Compound  Symmetry  Case  Theory  Remark  Result  expt.
C$_{12}$H$_{18}$Fe$_3$N$_4$O$_{18}$  P$\bar{1}$  -  r2SCAN+U+rVV10  -  c-axis hole mass m$_h$,c 2.3 m_0  -
K$_3$Ce$_3$ThSe$_8$  R$\bar{3}$m  -  r2SCAN+rVV10  -  E$_{hull}$ 24 meV atom⁻¹; cohesive energy per atom 4.92 eV per atom; crystallographic density D$_x$ 4.68 g/cm3; formation energy per atom including spin-orbit coupling -1.999 eV per atom  -
TaSi$_2$/Ge(111) stack  -  -  r2SCAN with HSE06 band edges  -  n-type SBH 0.61 eV; p-type SBH 0.05 eV  -
IrZnBi  I4/mmm  -  DFT (r2SCAN)  -  imaginary dielectric function ε$_2$ (interband only) at 0.5 eV 71; imaginary dielectric function ε$_2$ (interband only) at 0.75 eV 48; imaginary dielectric function ε$_2$ (interband only) at 1 eV 39; imaginary dielectric function ε$_2$ (interband only) at 1.25 eV 36; imaginary dielectric function ε$_2$ (interband only) at 1.5 eV 28; imaginary dielectric function ε$_2$ (interband only) at 2 eV 27  -
Sr$_6$YRh(BO$_3$)$_6$  R$\bar{3}$  substitutional lithium on the strontium site (Li$_{Sr}$), at the chemical potential limit most favorable to the defect  r2SCAN with HSE06 band edges  further charges may be stable  defect formation energy at mid-gap 0.74 eV  -
C$_4$H$_{10}$O$_2$SSn  Pnma  -  r2SCAN+rVV10  -  E$_{hull}$ 127 meV atom⁻¹; cohesive energy per atom 4.09 eV per atom; crystallographic density D$_x$ 2.06 g/cm3; formation energy per atom including spin-orbit coupling -0.399 eV per atom  -
NbSiSe  P4/nmm  -  rev-vdW-DF2  -  D(E) averaged from about 0.2 eV below to about 0.2 eV above E$_F$ 0.454 states/eV per atom  -
TlMo3Te3  P63/m  -  r2SCAN+rVV10  -  imaginary dielectric function ε$_2$ (interband only) at 3 eV 19; imaginary dielectric function ε$_2$ (interband only) at 5 eV 15  -
BaAu$_2$Cd$_3$(001)  C2/m  -  DFT (r2SCAN)  -  surface energy σ 0.7 J/m^2  -
Ag$_2$In$_5$  C2/m  -  DFT (r2SCAN)  -  formation energy 0.0 eV per atom  -
Zr$_{11}$VO$_{24}$  Pmm2  -  r2SCAN+U and HSE06  signs depend on the cell's orientation  e$_{15}$ 1.68 C/m2; e$_{24}$ 1.32 C/m2; e$_{31}$ 0.46 C/m2; e$_{32}$ 0.07 C/m2; e$_{33}$ 0.15 C/m2  -
Hg$_2$As$_3$Br  C2/c  bromine-site vacancy (V$_{Br}$)  hybrid DFT (HSE06)  -  charge-state transition level (1+/0) referenced to the VBM 1.45 eV; charge-state transition level (1+/0) under the CBM 0.01 eV  -
Y3Fe5O12  Ia-3d  -  rVV10  -  formation energy -2.4 eV per atom  formation enthalpy -4980 kJ/mol, or -2.58 eV/atom (cubic garnet, powder, 298 K, oxide melt drop solution calorimetry)
La$_8$C$_3$NCl$_4$  R$\bar{3}$m  -  DFT (r2SCAN)  -  principal component of the electric field gradient at the carbon site 0.58 ×10²¹ V/m²; quadrupole asymmetry parameter for carbon 0.11; principal component of the electric field gradient at the nitrogen site 0.44 ×10²¹ V/m²; quadrupole asymmetry parameter for nitrogen 0.00; magnitude of e²qQ/h at the N site 0.217 MHz; max. NQR freq. (N) 0.163 MHz  -
Mg$_3$ZrNi$_8$Ga$_3$Ge  Pm$\bar{3}$m  -  a learned potential, quasi-harmonic to first order, on a structure that the potential relaxed and DFT didn't  -  thermal expansion coefficient along the c axis at 300 K from a machine-learned potential 15.7 10⁻⁶/K  -
K2ThTeO6  Fm-3m  at 300 K  DFT (r2SCAN)  -  heat-carrier mean free path (median) 19 nm; median v$_g$ of heat-carrying phonons 2.9 km/s; median lifetime of heat-carrying phonons 7.0 ps  -